Simulation summary

When KInTe2 (space group No. 140) is calculated with PBEsol, the effective mass of electrons is 0.26 m_e.

Experiment gives unstrained GaAs (F-43m) a hole mass of 0.45 m_e (300 K). When zinc-blende GaAs (space group F-43m) (+1.5% shear strain between [110] and [001]) is calculated with PBE+D3(BJ), the hole eff. mass (directional harmonic avg.) is 0.065 m_e, the energy difference ΔE with respect to the unstrained lattice is 0.876 meV per atom and the stress in shear is 0.817 GPa.

In the lab, As2Te3 (monoclinic, P21/c) shows a hole mass of 0.5 m_e (density-of-states). When As2Te3 (space group P-3m1) is calculated with r2SCAN, averaged at 300 K, the average hole effective mass is 0.22 m_e.

When HgCd2F6 (101) (space group No. 71) is calculated with HSE06, with the vacuum from r2SCAN+rVV10, the surface HSE06 ionisation potential (IP) is 9.16 eV and the depth of the HSE06 conduction band edge below the vacuum level at the most stable surface is 5.11 eV.

We ran PBE+D3 on Be (space group P63/mmc) (at 2.5 GPa) (remark: without LO-TO splitting) and found that its ω_max(Γ) is 745 cm-1.

When unstrained ZnS (zincblende, F-43m) is measured, the band gap is 3.8 eV (direct). When zinc blende ZnS (space group No. 216) (-0.8% strain applied along the [111] axis) is calculated with GW (G₀W₀@PBEsol), the computed E_gap is 3.35 eV.

We ran r²SCAN on TiSnSb (space group No. 70) and found that its total magnetic moment per atom is 0.00 μB/atom.

When CaLu2Ag2S5 (space group No. 12) is calculated with r²SCAN, the ΔH_f is -1.67 eV atom⁻¹.

We ran PBEsol on NbPtGe (space group No. 62) and found that its total magnetic moment per atom is 0.00 μB/atom.

Measurements on InAs (F-43m) at ambient pressure find a band gap of 0.36 eV. We ran PBEsol on zinc-blende InAs (space group F-43m) (at 3 GPa) and found that its computed E_gap is 0.00 eV.

When NiCu2In (space group F-43m) is calculated with PBEsol, the D(E) averaged from about 0.2 eV below to about 0.2 eV above E_F is 0.416 states/eV per atom, the avg. Fermi velocity v_F is 8.252 10⁵ m/s, the c11 is 148.5 GPa, the c12 is 149.1 GPa, the c44 is 80.93 GPa and the free-carrier plasma energy averaged over all directions is 7.649 eV.

We ran PBE0 on Ge2N2O (space group Cm) and found that its computed largest energy gap near the Fermi level is 4.717 eV and its computed energy gap between occupied and unoccupied states is 4.717 eV.

In the lab, Rh2Ge (Pnma) shows a density of 11.2 g/cm³ (theoretical). We ran PBE on Rh2Ge (space group Pnma) and found that its density is 10.82 g/cm³, its decomposition energy ΔE_d (compound minus competing phases) is -42 meV per atom, its E_coh is 5.51 eV atom⁻¹ and its Fermi-level density of states is 0.89 per eV per atom.

When lithium tetrahydridoberyllate (space group No. 7) is calculated with r²SCAN, the maximum thickness-extensional electromechanical coupling k_t² is 17.4 %, the maximum longitudinal piezoelectric strain coefficient is 30.5 pC/N, the piezoelectric coefficient e_33 along the direction of its maximum is 0.72 C/m2, the largest transverse piezoelectric stress coefficient e31,f of a film clamped in plane is 0.70 C/m2, the maximum piezoelectric voltage constant g_33 is 313.8 mV m/N and the maximum energy harvesting figure of merit e31,f²/ε is 6.2 GPa.

When K2Mo4O13 (space group No. 168) is calculated with r2SCAN, for one domain at 0 K, the unsigned longitudinal piezoelectric modulus d in the c direction is 37.6 pC/N.

When BaPd (space group No. 63) is calculated with anisotropic Eliashberg theory in PBEsol, the critical temperature within the anisotropic Migdal–Eliashberg formalism is 0.0 K.

When AcCdInO4 (space group Pmc21) is calculated with r²SCAN, the ΔH_f is -2.22 eV atom⁻¹.

Experimentally, NbH2 (Fm-3m) has a volume of 7.92 Å³/atom (diffraction). We ran MS2 on fluorite-type niobium dihydride (space group No. 225) and found that its average volume per atom is 7.8 Å³/atom.

When NbWC2 (space group No. 187) is calculated with PBE, the shear modulus μ is 184 GPa and the elastic modulus (E) is 463 GPa.

We ran r2SCAN+rVV10 on HfSeS (001) (space group No. 11) and found that its surface formation energy is 0.15 J/m2.

When Li5TmOs2Al2 (space group No. 166) is calculated with PBE, the density is 6.22 g/cm³, the decomposition energy ΔE_d (compound minus competing phases) is 129 meV per atom and the Fermi-level density of states is 0.68 per eV per atom.

We ran PBE on CoFeSc2O6 (space group No. 146) and found that its ΔH_f is -2.26 eV atom⁻¹.

When Nb2ZrCN2 (space group No. 156) is calculated with r2SCAN+SOC, the average volume per atom is 11.4 Å³/atom.

When CrBr2 (space group C2/m) (double counting: following, kelvin: 600) is calculated with PBEsol+DMFT at 600 K, the spectral weight on magnetic ions normalised to the total at the poorer edge of the DMFT energy gap, assigned 0 if there is no gap or a broad band sets it is 67 % and the DMFT lasting moment m averaged over the Cr sites is 4.0 Bohr magnetons.

When Na2(NO3)(OH) (space group No. 1) is calculated with r2SCAN+rVV10, the average volume per atom is 12.5 Å³/atom.

When SrPtAs (space group No. 194) is calculated with r²SCAN, the density is 8.36 g/cm³, the decomposition energy ΔE_d (compound minus competing phases) is 10 meV per atom, the E_coh is 4.60 eV atom⁻¹ and the Fermi-level density of states is 0.63 per eV per atom.

When AlSbI6 (space group No. 15) is calculated with r2SCAN+rVV10, the total magnetic moment per atom is 0.00 μB/atom.

When EuCoC2 (space group No. 38) is calculated with r²SCAN, the maximum local moment m_max is 6.57 Bohr magnetons, the magnetic polarization J is 1.34 T and the absolute value of the spin polarization at E_F is 95 %.

We ran r2SCAN+rVV10 on Cs2RhOCl5 (space group Cmcm) and found that its average volume per atom is 27.3 Å³/atom.

We ran r2SCAN+D4 on CuIrTe2 (space group No. 156) and found that its average volume per atom is 22.7 Å³/atom.

We ran PET-MAD-S 1.6 (machine-learned potential) on AuPd2AgSn2 (space group P-3m1) and found that its lowest Γ-point phonon frequency excluding acoustic modes (imaginary reported as negative) is 32.04 cm-1.

We ran r2SCAN+rVV10 on Na6PdI6Br2 (space group No. 225) and found that its total magnetic moment per atom is 0.00 μB/atom.